At the r2SCAN+rVV10 level, C10H11BrO2 (P21) shows a volume of 9 Å³ per atom. As measured, it has a volume of 9.82 Å³/atom (100 K, diffraction).
At the r²SCAN level, Ba5 N5 Nb1 (Pbcm, #57) shows an elastic constant (C44) of 21.2 GPa, an elastic constant (C55) of 25.6 GPa and an elastic constant (C66) of 17.2 GPa.
According to r2SCAN with spin–orbit coupling, Cl1 I1 K2 (R-3m, #166) has a valence spin splitting of 0.00 meV, a valence spin splitting coefficient α of 0.00 eV Å, a conduction spin splitting of 0.00 meV and a conduction spin splitting coefficient α of 0.00 eV Å.
At the r²SCAN level, La2 O6 W1 (P212121, #19) shows a strongest Raman line of 806 cm-1, a strongest Raman line percent of area of 20, a strongest Raman line efficiency of 240 ×10⁻⁹ per cm per sr, a total Raman efficiency of 1200 ×10⁻⁹ per cm per sr and a mean electronic permittivity of 4.41.
According to r2SCAN+rVV10, the (0001) surface of Ir2 O6 Sn1 (P-31m, #162) has a surface energy of 1.2 J/m².
According to r2SCAN with HSE06 band edges, lanthanum at the indium position (La_In) in bixbyite diindium trioxide (Wyckoff position 24d at (0.28, 0, 0.25)) has an emission width at 300 K (electron capture at charge +1) of 0.52 eV.
At the optPBE-vdW level, Co3PtPd (R3m) shows a calculated band gap of 0.0 eV.
According to r2SCAN+rVV10, cubic K2TeBr6 (Fm-3m) has an electron density of states mass of 0.95 m_e, an effective density of conduction states at 300 K of 2.3e+19 per cm³, a distance to the next conduction band of 1.25 eV, a hole mass of 1.5 m_e, a hole density of states mass of 7.4 m_e and an effective density of valence states at 300 K of 5.1e+20 per cm³.
At the r²SCAN level, CsPbNpO6 (Imma) shows an electron density of states mass of 28 m_e, an effective density of conduction states at 300 K of 3.7e+21 per cm³, a distance to the next conduction band of 0.00 eV, a hole mass of 2.5 m_e, a hole density of states mass of 2.7 m_e and an effective density of valence states at 300 K of 1.1e+20 per cm³.
According to r²SCAN, BaGa2B2O7 (Cmcm) (at 300 K) has a lattice thermal conductivity of 3.9 W/(m K), an isotopically pure lattice thermal conductivity of 3.9 W/(m K), a lattice thermal conductivity in 100 nm grains of 2.9 W/(m K), a lattice thermal diffusivity of 1.8 mm²/s, an isochoric heat capacity of 2.21 MJ/(m³ K) and a heat capacity weighted anharmonic linewidth percent of frequency of 2.4.
According to r²SCAN, CsRh5S8 (C2/m) has a mean Bader charge (Cs) of 0.83 e, a mean Bader charge (Rh) of 0.61 e and a mean Bader charge (S) of -0.48 e.
According to HSE06, p-type transport in thulium(III) formate (Tm(HCO2)3) (R3m, #160) has a highest power factor over relaxation time (300 K) of 50 ×10¹⁰ W/(m K² s), a highest power factor over relaxation time (600 K) of 78 ×10¹⁰ W/(m K² s) and a highest power factor over relaxation time (900 K) of 93 ×10¹⁰ W/(m K² s).
According to r2SCAN+rVV10, Rb4KH5 (Immm) has a volume of 25 Å³ per atom.
At the PET-OMat-S (machine-learned potential) level, Ag1 Ga2 Pd2 Sc1 (P-3m1, #164) shows a lowest optical phonon at the zone centre (negative if imaginary) of 56.42 cm⁻¹.
According to r²SCAN, Au2 Ga2 Pd3 (C2/m, #12) has a nearest neighbours (Pd–Ga) of 2.50 Å and a nearest neighbours (Au–Ga) of 2.67 Å.
At the r2SCAN+rVV10 with HSE06 band edges level, monoclinic La2Si2O7(011) with a D03 LaMg3(100) overlayer (remark: this method failed a lab check: a barrier's change between two metals on one substrate) shows an electron barrier of 2.54 eV and a hole barrier of 4.41 eV.
According to HSE06+D3, a two-dimensional (2D) nanosheet of zirconium(IV) fluoride (ZrF4) (Ccce, #68) (3 layers thick) has a calculated band gap of 7.9 eV.
According to r²SCAN, C2 Ge1 Nb4 Sn1 (P-6m2, #187) has an electrons per atom (filled shells, Ge 4s) of 1.4, a band centre from the Fermi level (filled shells, Ge 4s) of -8.98 eV, an electrons per atom (filled shells, Ge 4p) of 2.8, a band centre from the Fermi level (filled shells, Ge 4p) of -3.16 eV, an electrons per atom (filled shells, C 2p) of 3.2 and a band centre from the Fermi level (filled shells, C 2p) of -4.69 eV.
At the r²SCAN level, Ti6FeAl2 (P-62m) shows a largest spin moment within a sphere of 0.50 μB.
According to r2SCAN+rVV10, Cu2HfI6 (P-3) has a net magnetic moment of 0.0 μB per atom.
At the r²SCAN level, As1 Cu1 In2 S2 (I-4m2, #119) shows a bulk modulus of 66 GPa.
At the r2SCAN with spin–orbit coupling level, holes in LaAu3Sc4O12 (Im-3) shows a Seebeck coefficient at 300 K (doping 1e+18 per cm³) of 755 μV/K, a Seebeck coefficient at 300 K (doping 1e+19 per cm³) of 557 μV/K, a Seebeck coefficient at 300 K (doping 1e+20 per cm³) of 358 μV/K and a Seebeck coefficient at 300 K (doping 1e+21 per cm³) of 158 μV/K.
At the r2SCAN+rVV10 level, Ba2 La1 Mn1 Se5 (Cmc21, #36) shows an electrons per atom (filled shells, Ba 5p) of 6.0, a band centre from the valence band top (filled shells, Ba 5p) of -12.28 eV, an electrons per atom (filled shells, La 5d) of 1.8, an electrons per atom (filled shells, La 4f) of 0.2, a band centre from the valence band top (filled shells, La 4f) of -1.08 eV and an electrons per atom (filled shells, Mn 3d) of 5.4.
According to r2SCAN+rVV10, C7H5ClO3 (P21/c, #14) has an electron density of states mass of 4.5 m_e, an effective density of conduction states at 300 K of 2.4e+20 per cm³, a distance to the next conduction band of 0.00 eV, a hole mass of 3.1 m_e, a hole density of states mass of 8.3 m_e and an effective density of valence states at 300 K of 6e+20 per cm³.
According to r²SCAN, Mg1 Mn4 S8 (R-3m, #166) has a field gradient Vzz (Mg) of -0.56 ×10²¹ V/m², a field gradient's asymmetry (Mg) of 0.00, a quadrupole coupling size (Mg) of 2.72 MHz and a highest NQR line (Mg) of 0.815 MHz.
According to r2SCAN+D3(BJ), PCl3 (P63) (at 1.5 GPa) has a volume of 26 Å³ per atom.
According to r2SCAN+rVV10, graphite (carbon) (P63/mmc, #194) has an absorption of a small sphere in water (400 to 700 nm) of 10 μm²/μm³ and an absorption of a small sphere in water (700 to 1350 nm) of 5.9 μm²/μm³.
According to r2SCAN with HSE06 band edges, an oxygen-site vacancy (V_O) in Nb2 O14 S3 (Pna21, #33) (Wyckoff position 4a (0.12, 0.65, 0.23)) has a transition level above valence band (+2/+1) of 2.59 eV, a transition level below conduction band (+2/+1) of 2.16 eV, a transition level above valence band (+1/0) of 3.63 eV and a transition level below conduction band (+1/0) of 1.12 eV.
According to r²SCAN, C2 Cu1 N1 Zr4 (R-3m, #166) has a states at the Fermi level per eV per atom of its element (Zr 4d) of 0.72, a states at the Fermi level per eV per atom of its element (Cu 3d) of 0.21, a states at the Fermi level per eV per atom of its element (C 2p) of 0.13 and a states at the Fermi level per eV per atom of its element (N 2p) of 0.22.
According to r²SCAN, Y2IrPt3Ga4 (P-4m2) has a calculated band gap of 0.0 eV.
According to PBE0, spinel ZnGa2O4 (Fd-3m) has a bulk modulus of 197 GPa. Experimentally, it has a bulk modulus of 233 GPa (spinel).
According to Boltzmann equation in r2SCAN, V2TcCo3Si2 (Pn-3m) (temperature: 300) has a mean width of the phonons, as a share of their frequency, at 300 K by the Boltzmann equation in r2SCAN of 0.48 % and a share of the lattice thermal conductivity that is tunnelling between modes at 300 K by the Boltzmann equation in r2SCAN of 2.67 %.